r²SCAN+rVV10 run on MgAl2O4(110) (Fd-3m)/Li2Te(110) (Fm-3m) interface finished: work of separation = 0.821 J/m^2, minimum interfacial distance = 1.83 Å, interfacial dipole = 0.183 eV
r²SCAN run on Mg8AgAl2 (Immm, No. 71) finished: electronic DOS at the Fermi energy = 0.32 per eV per atom
r²SCAN+U run on Sr8MnFe7O24 (Pm-3m, No. 221) finished: NN Fe–O separation = 1.90 Å, NN Mn–O separation = 1.92 Å, NN Sr–O separation = 2.71 Å
r²SCAN run on BaAu6Sb2 (P4/mmm, No. 123), 121Sb Mössbauer effect finished: Sb IS vs. InSb = -0.50 mm/s, Sb quadrupole coupling constant = -6.43 mm/s, Sb-site Vzz = 14.7 ×10²¹ V/m², EFG asymmetry parameter η at the Sb site = 0.00
r²SCAN+rVV10 run on a-Se-Ge-S (27 at.% Ge and 23 at.% S, balance Se) (remark: a learned potential made the glass) finished: average BEC of Ge = 2.41 e, average BEC of S = -1.24 e, average BEC of Se = -0.72 e
HSE run on orthorhombic platinum monosilicide finished: cell volume per atom = 15 A^3/atom [measured: volume 14.95 Å³/atom (diffraction)]
r²SCAN run on Ag15In4Sn (P4/mmm) finished: bare Drude plasma energy = 7.58 eV, smallest principal value of unscreened ħω_p = 7.11 eV, −Re(ε)/Im(ε) at a wavelength of 633 nm = 3.1, percentage of solar radiation absorbed by an opaque slab = 16 %, visible light transmission (VLT) through a 10 nm film = 40 %, width of the photon-energy range with hyperbolic dispersion = 0.00 eV
r²SCAN+rVV10 run on NdSm3S6 (P2_1/m, No. 11) (remark: 4f levels left out) finished: E above hull = 30 meV atom⁻¹, crystal density = 5.30 g/cm^3